Simulation summary

AlTlSBr2 (#4) by HSE06 hybrid DFT => calculated lowest direct bandgap 4.06 eV
BeP2O6 (#12) by r2SCAN+rVV10 => calculated lowest direct bandgap 7.03 eV
GaGeBr3 (R3c) by vdW-DF-cx => calculated lowest direct bandgap 1.35 eV
HgSrSiS4 (#40) by HSE06 hybrid DFT => calculated lowest direct bandgap 3.37 eV
Sb2O3 (Fd-3m) by HSE06 hybrid DFT => calculated lowest direct bandgap 4.35 eV; vs observed: Sb2O3 (Pccn): band gap = 3.32 eV (powder, UV-Vis diffuse reflectance)
BiAgS2 (#194) by HSE06 hybrid DFT => calculated lowest direct bandgap 1.79 eV
Pt2CoNiO6 (#65) by HSE06 hybrid DFT => calculated lowest direct bandgap 2.70 eV, crystallographic density D_x 9.58 g/cm3
Ga2BaO4 (#8) by HSE06 hybrid DFT => calculated lowest direct bandgap 4.96 eV, crystallographic density D_x 4.78 g/cm3, E_compound − E_competing phases 80 meV/atom
SOD-ZnO by r2SCANh => calculated lowest direct bandgap 2.25 eV, crystallographic density D_x 4.69 g/cm3; vs observed: ZnO (P63mc): band gap = 3.37 eV (300 K); ZnO (zincite, P63mc): density = 5.7 g/cm³
LiMg2AgC6 (P1) by HSE06 hybrid DFT => calculated lowest direct bandgap 3.51 eV
Ti2CoCsO6 (#12) by HSE06 hybrid DFT => calculated lowest direct bandgap 4.18 eV
SnCaRb2Po4 (#36) by HSE06 hybrid DFT => calculated lowest direct bandgap 1.34 eV, calculated electronic band gap E_g with SOC included 0.90 eV
KFeF5 (P4/mmm) by r2SCAN+U => calculated lowest direct bandgap 1.75 eV
LiAlO2 (P41212) by HSE06 hybrid DFT => calculated lowest direct bandgap 6.54 eV, crystallographic density D_x 2.63 g/cm3, E_compound − E_competing phases -81 meV/atom; vs observed: density = 2.55 g/cm³ (γ)
high-temperature LiBH4 by HSE06 hybrid DFT => calculated lowest direct bandgap 8.49 eV
WMgO4 (#12) by HSE06 hybrid DFT => calculated lowest direct bandgap 4.54 eV; vs observed: WMgO4 (wolframite, P2/c): band gap = 4.06 eV (direct, optical absorption)
Al2BiSbO6 (#2) by r2SCAN+rVV10 => calculated lowest direct bandgap 3.40 eV
IrAgRb2Br6 (#225) by HSEsol => calculated lowest direct bandgap 1.51 eV, crystallographic density D_x 5.45 g/cm3
ZnCsI3 (#2) by r2SCAN meta-GGA => calculated lowest direct bandgap 3.83 eV
YBaCsCl6 (#174) by r2SCANh => calculated lowest direct bandgap 5.37 eV, crystallographic density D_x 3.81 g/cm3
Na2MoO3S (P21/m) by HSE06 hybrid DFT => calculated lowest direct bandgap 3.95 eV
VLiO2 (#8) by DFT (PBE) => calculated lowest direct bandgap 0.91 eV
Cd2Ba6Li2S9 (#156) by DFT (PBEsol) => calculated lowest direct bandgap 1.30 eV
Lu2Ba3O5Te (#123) by HSE06 hybrid DFT => calculated lowest direct bandgap 3.00 eV
ScTmS3 (#155) by HSE06 hybrid DFT (remark: 4f levels left out) => calculated lowest direct bandgap 3.10 eV
AgIO3 (#198) by r2SCAN meta-GGA => calculated lowest direct bandgap 3.04 eV; vs observed: AgIO3 (Pca21): band gap = 3.4 eV (approximate value)
InGaS2 (Pmn21) by HSE06 hybrid DFT => calculated lowest direct bandgap 2.73 eV
MgLiF3 (#148) by PBE0 => calculated lowest direct bandgap 10.68 eV, crystallographic density D_x 2.87 g/cm3, E_compound − E_competing phases 31 meV/atom
Lu2TeO6 (Aea2) by HSE06 hybrid DFT => calculated lowest direct bandgap 2.69 eV, crystallographic density D_x 8.37 g/cm3, E_compound − E_competing phases 115 meV/atom
Cs3Sb2Te3 (R3) by HSE06 hybrid DFT => calculated lowest direct bandgap 2.07 eV
Sn2PbSe3 (#36) by HSE06 hybrid DFT => calculated lowest direct bandgap 0.85 eV
CrNa3F6 (#148) by r2SCAN+U => calculated lowest direct bandgap 4.23 eV